Calculated properties

Calculations on monoclinic CuSO4 (space group P21/m) with r2SCAN+U+rVV10 yield a volume of 12.2 Å^3/atom. In experiments on CuSO4 (Pnma), the volume is 11.36 Å³/atom (diffraction).

With HSE06, we obtain for Cd4MgSe5 (space group R-3m) a volume of 22.5 Å^3/atom.

Calculations on tetragonal EuIr2Si2 (space group I4/mmm) with r²SCAN yield a volume of 17.1 Å^3/atom. In the lab, EuIr2Si2 (I4/mmm) shows a volume of 16.78 Å³/atom (diffraction).

With r2SCAN+U, we obtain for monoclinic Na2Ce(CO3)(PO4) (space group P21/m) a volume of 14.4 Å^3/atom.

With r2SCAN+rVV10, we obtain for monoclinic RbKTlCl3 (space group P21/m) a volume of 32.2 Å^3/atom.

With rev-vdW-DF2, we obtain for trigonal Sn3S4Te2 (space group P3m1) a volume of 25.7 Å^3/atom.

With r²SCAN, we obtain for orthorhombic CaZn7Al5 (space group Imm2) a volume of 16.5 Å^3/atom.

Calculations on orthorhombic ScHBr2 (space group Immm) with r²SCAN yield a volume of 25.0 Å^3/atom.

With r²SCAN, we obtain for beta-MoB a volume of 10.3 Å^3/atom. Experiment gives MoB (I41/amd) a volume of 10.23 Å³/atom (diffraction).

With optB86b-vdW, we obtain for L12 Fe3Pt (space group Pm-3m) a volume of 12.7 Å^3/atom. In experiments on Fe3Pt (Pm-3m), the volume is 14.49 Å³/atom (diffraction).

Calculations on trigonal Cs3Ag2PuBr9 (space group P-3m1) with r2SCAN+U yield a volume of 35.5 Å^3/atom.

With r²SCAN, we obtain for orthorhombic W2RhIr (space group Pmmm) a volume of 14.8 Å^3/atom.

With SevenNet-l3i5 (machine-learned potential), we obtain for palmierite-type Ba3Nb2O8 (space group R-3m) (at 1.5 GPa) a volume of 17.8 Å^3/atom. Experimentally, Ba3Nb2O8 (R-3m) at ambient pressure has a volume of 17.29 Å³/atom (diffraction).

Calculations on Fe2TeS6 (space group P42/mnm) (at 20 GPa) with PET-OMat-S (machine-learned potential) yield a volume of 15.6 Å^3/atom.

Calculations on monoclinic Cu3(OH)2F4 (space group P21/c) with r2SCAN+U yield a volume of 10.0 Å^3/atom. As measured, it has a volume of 10.08 Å³/atom (diffraction).

With r²SCAN, we obtain for monoclinic GdAl22Si6BO48 (space group Pm) a volume of 9.5 Å^3/atom.

Calculations on rhombohedral CsInS2 (space group R-3m) with vdW-DF2 yield a volume of 30.3 Å^3/atom.

Calculations on orthorhombic MoNi2Rh (space group Pmmn) with r²SCAN yield a volume of 12.4 Å^3/atom.

With OFR2, we obtain for cubic Nb6InBi (space group Pm-3) a volume of 18.6 Å^3/atom.

With PBEsol, we obtain for Ti2W5 (space group R-3m) a volume of 15.5 Å^3/atom.

Calculations on CrVTe4 (space group P21/c) with r2SCAN+rVV10 yield a volume of 25.4 Å^3/atom.

With r²SCAN, we obtain for Ca3PdGa3Ge2 (space group P-62m) a volume of 20.2 Å^3/atom.

Calculations on orthorhombic Cu3Au3As2 (space group Fmmm) with optB88-vdW yield a volume of 27.3 Å^3/atom.

Calculations on monoclinic UOBr2 (space group Cm) with r2SCAN+rVV10 yield a volume of 23.7 Å^3/atom.

Calculations on monoclinic NaLi2Np3S6 (space group C2/m) with r²SCAN yield a volume of 22.6 Å^3/atom.

Calculations on Ba2Sr2AsSe2I (space group P2/m) with B3LYP yield a volume of 37.8 Å^3/atom.

Calculations on roquesite (CuInS2) (-1% biaxial strain in the (100) plane) with PET-MAD-S 1.6 (machine-learned potential) yield a volume of 21.1 Å^3/atom. When unstrained CuInS2 (I-42d) is measured, the volume is 21.22 Å³/atom (diffraction).

Calculations on Zr4Co2Ga5 (space group P2/m) with r²SCAN yield a volume of 17.3 Å^3/atom.

Calculations on monoclinic Ga3AlNAs3 (space group Cm) with HSE06 yield a volume of 19.4 Å^3/atom.

Calculations on cubic Ru5Co3 (space group Im-3m) with AM05 yield a volume of 12.3 Å^3/atom.

With PBEsol, we obtain for tetragonal GaAl4N5 (space group I-4) (+2% uniaxial strain along [110]) a volume of 10.7 Å^3/atom.

With r²SCAN, we obtain for tetragonal Pt8Cd (space group I4/mmm) a volume of 15.6 Å^3/atom.